Simulation summary

## gallium aluminum arsenide (GaAl2As3) (space group I-4m2)
GW (G0W0 from PBEsol) results
calculated band gap: 1.89 eV

## Pb2ZrTiO6 (PZT 50/50) (space group P4mm)
crystal optics for second-harmonic generation (r²SCAN's bands, shifted to HSE06's gap) results
shortest phase-matched second-harmonic wavelength: 609 nm
refractive-index anisotropy at 1064 nm: 0.065

## lithium aluminum chromium nitride (Li3AlCrN4) (space group I-4)
r²SCAN results
calculated density: 2.78 g/cm^3
energy above the lowest-energy combination of other phases: 141 meV per atom
cohesive energy E_c: 4.24 eV per atom

## titanium aluminum boride (Ti2AlB) (space group P63/mmc)
MACE-MPA-0 (machine-learned potential) results
bulk modulus: 112 GPa

## lutetium nickel carbide (LuNiC2) (space group P4/nmm)
r²SCAN results
calculated density: 9.85 g/cm^3
energy above the lowest-energy combination of other phases: 65 meV per atom
cohesive energy E_c: 6.40 eV per atom
electronic DOS g(E_F): 0.41 per eV per atom

## wurtzite CdS (space group P63mc), at 1.5 GPa
PET-OMAD-S (machine-learned potential) results
C44: 13.18 GPa
Poisson's ratio from the Hill-averaged bulk and shear moduli: 0.394
longitudinal sound velocity v_l (polycrystalline): 4.188 km/s
transverse elastic wave velocity in the polycrystal: 1.751 km/s
Debye temperature Θ_D from the average sound velocity: 203.9 K
measured: CdS (P63mc) at ambient pressure: Poisson's ratio = 0.38, longitudinal speed of sound = 4.5 km/s (single crystal, 300 K, piezoelectrically active mode); CdS (hexagonal, P63mc) at ambient pressure: C44 = 15.04 GPa (single crystal, constant electric field); CdS (hexagonal, point group 6mm, P63mc) at ambient pressure: transverse speed of sound = 1800 m/s (single crystal, shear mode); CdS (wurtzite, P63mc) at ambient pressure: Debye temperature = 219 K (0 K)

## ordered Sr0.5Ca0.5O (space group R-3m)
G0W0 with the Bethe-Salpeter equation (from r²SCAN) results
remark: estimated for the indirect exciton, with the direct one at 5.61 eV
calculated E_g^opt (G0W0+BSE): 5.34 eV

## Cr2SiB2 (space group Pmmn)
r²SCAN results
calculated band gap: 0.00 eV

## rubidium tin arsenide (RbSn3As3) (space group Pnma)
r²SCAN+rVV10 results
atomic volume: 29.9 A^3/atom

## Au on Pd(100), at 330 K and 0.01 ML/s
VASP (PBE) results
activation energy for terrace diffusion: 0.601 eV
downward interlayer diffusion barrier: 0.497 eV
log10 of the island density in cm⁻²: 12.42
uncovered seed fraction at 1 ML: 1.60 %
fraction of atoms exchanged into the seed layer: 0.0 %

## TlPbO3 (space group R3c)
r²SCAN results
minimum ħω_p over polarizations: 2.17 eV
solar absorption efficiency of a flat surface: 74 %
luminous transmittance in daylight (200 nm film): 13 %
R(633 nm): 13 %
Q_LSP (−ε′/ε″) at 633 nm: 0.00
absolute reflectance anisotropy between polarizations at 633 nm: 2 points

## HfPt2Sn intermetallic (space group Fm-3m)
MACE-MPA-0 (machine-learned potential) results
remark: without LO-TO splitting
highest phonon wavenumber at q = 0 (without LO–TO splitting): 143 1/cm

## LiAlSiO4 (space group Pc)
r²SCAN results
remark: without LO-TO splitting
highest phonon wavenumber at q = 0 (without LO–TO splitting): 1023 1/cm

## CsLiSO4 (lithium cesium sulfate) (space group Pna21)
r²SCAN0 results
atomic volume: 16.0 A^3/atom
measured: CsLiSO4 (Pnma): volume = 16.25 Å³/atom (diffraction)

## WGeV (space group I4mm)
SevenNet-l3i5 (machine-learned potential) results
softest optical mode frequency at q = 0 (negative if unstable): 120.8 1/cm

## AlBP2 (space group P3m1)
PBEsol on HSE06 bands+SOC results
basal-plane μ_p at 300 K: 329.8 cm²/(V s)
hole mobility along the c axis at 300 K: 150.8 cm²/(V s)
300 K mobility of holes in the loading direction: 329.8 cm²/(V s)
mean hole mobility transverse to the applied stress at 300 K: 240.3 cm²/(V s)